Computed values

Q: What does r²SCAN give for monoclinic Li6Bi2O7 (P21/c, #14)?
A: The bare plasma frequency ωpl is 0.81 eV, the root-mean-square Fermi velocity is 3.54 ×10⁵ m/s, the resistivity–mean free path product (ρλ) is 285 ×10⁻¹⁶ Ω m², the smallest intraband plasma frequency is 0.28 eV, the max. plasma freq. is 1.26 eV and the ρλ product along the best axis is 125 ×10⁻¹⁶ Ω m².

Task: estimate the r²SCAN result for a dilute Si impurity in tetragonal TmMn12 (I-4m2, #119) (remark: it replaces Mn).
Answer: E_sol at the solubility limit 0.79 eV and volume difference relative to the pure host -6.9 Å³ per solute atom

Task: estimate the r2SCAN+rVV10 result for tetragonal Ca4Bi2S (I4/mmm, #139).
Answer: bulk modulus (K) 41.2 GPa

Task: estimate the HSE result for rhombohedral SrIrO3 (R-3c, #167).
Answer: theoretical energy band gap 0.49 eV
Experiment gives SrIrO3 (Pnma) a band gap of 0 eV (a metal, no gap).

Q: What does HISS give for orthorhombic TaW3 (Immm, #71)?
A: The bulk modulus is 311 GPa.

Q: What does r²SCAN give for olivine-type NaSmGeO4?
A: The C44 is 38.8 GPa, the C55 is 45.1 GPa and the C66 is 42.7 GPa.

Q: What does r2SCAN+rVV10 give for tetragonal Li2SrGeTe4 (I-42m, #121) (remark: no self-trapped carrier was found)?
A: The self-trapping energy EST of a hole is 0.00 eV.

Q: What does M06 give for Al2CO (R-3m) (+2% biaxial strain in the (11-20) plane)?
A: The theoretical minimum vertical band gap is 2.388 eV.

Task: estimate the HSE06 + SOC result for Sc2Te3 (P-31c).
Answer: intrinsic carrier density at 300 K 5.7e+14 per cm³, intrinsic carrier density at 600 K 3.7e+17 per cm³ and intrinsic carrier density at 900 K 4.1e+18 per cm³

Task: estimate the SevenNet-l3i5 (machine-learned potential) result for CoNi3Si8 (Cmmm).
Answer: mean atomic volume 13.2 Å3/atom

Task: estimate the GGA-PBEsol result for tetragonal La2CuZnAl6 (P4mm, #99) (remark: doubtful).
Answer: near-Fermi-level density of states (DOS, window half-width ≈ 0.2 eV) 0.251 states/eV per atom

Q: What does r²SCAN give for tetragonal Cu5ZnAl2 (I41/amd, #141)?
A: The theoretical energy band gap is 0.00 eV.

Q: What does r2SCAN shifted to the HSE06 gap give for orthorhombic Ca9B2C4Cl8 (Cmcm, #63)?
A: The refractive index in the long-wavelength limit is 2.09, the optical dielectric constant is 4.35, the refractive index at 589 nm is 2.26, the double refraction at long wavelengths is 0.271, the optical birefringence at 589 nm is 0.525 and the direct absorption onset at α = 1 μm⁻¹ is 2.40 eV.

Q: What does r2SCAN+rVV10 give for tetragonal Ba2H2Po (I4/mmm, #139)?
A: The energy above the ground-state hull is 0.0 meV/atom, the cohesion energy is 3.47 eV/atom, the ρ is 5.89 g cm⁻³ and the DFT+SOC formation energy is -1.118 eV/atom.

Task: estimate the r²SCAN result for Sc3RuZn8 (R3m).
Answer: bare plasma frequency ωpl 2.51 eV, root-mean-square Fermi velocity 2.86 ×10⁵ m/s, resistivity–mean free path product (ρλ) 23.9 ×10⁻¹⁶ Ω m², smallest intraband plasma frequency 2.02 eV, max. plasma freq. 2.72 eV and ρλ product along the best axis 20.5 ×10⁻¹⁶ Ω m²

Q: What does r²SCAN give for a dilute P impurity in tetragonal BaAu3Ge (P4/nmm, #129) (remark: it replaces Au)?
A: The E_sol at the solubility limit is 0.34 eV and the volume difference relative to the pure host is -4.5 Å³ per solute atom.